First-principles data

- InSc4CdO8 in F-43m, No. 216: DFT (r2SCAN) bulk modulus 148 GPa
- Mn2Sr3O6 in R-3c, No. 167: r2SCAN+U mean electron mass 6.40 electron masses
- Ac2Cs2SeS3 in Pm, No. 6, [100] axis strained uniaxially by +0.8%: DFT (r2SCAN) energy relative to the unstrained cell 0.377 meV/atom, uniaxial stress, positive in tension 0.419 GPa
- Rh4IrSr2Sb3 in P-4m2, No. 115: DFT (PBEsol) density of states within about 0.4 eV of the Fermi level 0.706 states/eV per atom
- cubic HfN (100)/orthorhombic NbB (010): r2SCAN+rVV10 work of separation 5.74 J/m², shortest distance across 2.21 Å, contact potential -1.87 eV
- RuGa15Si16O48 in Cm, No. 8: DFT (r2SCAN) (remark: the magnetic order is undecided) net moment 0.0 μB per atom
- In3AsP2 in Cc, No. 9: r2SCAN+rVV10 and r2SCAN (remark: signs depend on the cell's orientation) piezoelectric strain coefficient (d11) 0.0 pC/N, piezoelectric strain coefficient (d12) 0.0 pC/N, piezoelectric strain coefficient (d13) 0.0 pC/N, piezoelectric strain coefficient (d15) 0.0 pC/N, piezoelectric strain coefficient (d24) 0.2 pC/N, piezoelectric strain coefficient (d26) 0.0 pC/N
- AlAg2BS4 in I-4, No. 82, +1.5% equibiaxial strain in (001): MACE-MPA-0 (machine-learned potential) volume 19 Å³ per atom
- rock-salt GaN in Fm-3m, No. 225, [001] axis strained uniaxially by +1%: DFT (PBEsol) (remark: without LO-TO splitting) top optical phonon 259 cm⁻¹ [lab value: unstrained GaN (F-43m): highest zone-centre phonon = 552 cm⁻¹]
- YPmNa2Te4 in P2/m, No. 10: r2SCAN+rVV10 mean electron mass 0.48 electron masses
- PaAcNa2Se4 in P2/m, No. 10: r2SCAN+rVV10 field gradient Vzz (Ac) 8.34 ×10²¹ V/m², field gradient's asymmetry (Ac) 0.93
- SnMgAsP in I2_12_12_1, No. 24: r2SCAN and r2SCAN+rVV10 highest polar longitudinal frequency 373 cm-1
- Ti2Ni2GaSb in I-42d, (001) surface, ending in half a plane of Ni over Ti, from the bulk band edges: hybrid DFT (HSE06) surface electron affinity 3.8 eV
- Ru5Rh in Cm: DFT (r2SCAN) permittivity at 633 nm (ε1) -0.88, permittivity at 633 nm (ε2) 54
- Cr2Ir in Cmcm, +3.38% shear strain between [100] and [010]: hybrid DFT (HSE06) lowest optical phonon at the zone centre (negative if imaginary) 88.12 cm⁻¹
- Li3TbDy2S6 in C2/m: r2SCAN shifted to the HSE06 gap (remark: 4f levels left out) onset of direct absorption at 1 per μm 3.84 eV, calculated onset above band gap 1.01 eV, onset of direct absorption at 10 per μm 3.90 eV, direct absorption at 589 nm 0.00 per μm, efficiency of an ideal solar cell 0.5 μm thick by direct absorption 0.1 %